crystal; symmetry; system; functional; result; expt.
BaCaIrH5; P4/nmm, No. 129; -; DFT-r2SCAN; "density 5.66 g cm⁻³; energy above the lowest-energy combination of other phases 17 meV/atom; E_coh 3.55 eV atom⁻¹"; -
BaSn3; P63/mmc; compare: mixture; RPBE; "GGA-RPBE atomic volume 33.85 Å3/atom; E_form (GGA-RPBE) -0.427 eV atom⁻¹"; volume 30.93 Å³/atom (120 K, diffraction), formation enthalpy -194.6 kJ/mol
Hg(SCN)Cl; Pnma, No. 62; -; r2SCAN+D4; net magnetization 0.0 μ_B/atom; -
Ba3Ce4O9; R3, No. 146; -; DFT-r2SCAN; "density 6.11 g cm⁻³; energy above the lowest-energy combination of other phases 45 meV/atom; E_coh 6.28 eV atom⁻¹; density of states at the Fermi energy 0.39 per eV per atom"; -
Cs2TlTaS4; I-42m, No. 121; -; r2SCAN+rVV10; "density 4.87 g cm⁻³; energy above the lowest-energy combination of other phases 36 meV/atom; E_coh 4.33 eV atom⁻¹"; -
BeMnF4; Cmm2; -; r2SCAN+U+rVV10; "maximum local magnetic moment 4.21 μB; volume magnetization μ0M 0.00 T; min(E_non-FM) − EFM -1 meV per magnetic atom"; -
NbOCl2; C2; -; DFT-HSE06; theoretical minimum direct energy gap 1.93 eV; -
PbSn(BO3)2; R-3c, No. 167; -; DFT-r2SCAN; enthalpy of formation -2.1 eV atom⁻¹; -
Ca2MnO3; C2/m; -; r2SCAN+U; "Debye velocity vD 4.74 km s⁻¹; maximum sound velocity over all directions 7.69 km s⁻¹; minimum sound velocity over all directions 3.94 km s⁻¹; acoustic impedance Z (polycrystal) 29.8 MRayl; Cahill–Watson–Pohl κL,min at T = 300 K 1.29 W/m·K"; -
Ca2PtGaC6; P-6m2; -; DFT-r2SCAN; "density 5.02 g cm⁻³; energy above the lowest-energy combination of other phases -27 meV/atom; E_coh 6.23 eV atom⁻¹; density of states at the Fermi energy 0.38 per eV per atom"; -
AuSbI2Br2; C2, No. 5; -; DFT-HSE06; theoretical VBM–CBM gap 2.4 eV; -
AlTaC2; R-3m, No. 166; -; DFT-r2SCAN; ρλ along the c-axis 20.48 10⁻¹⁶ Ω m²; -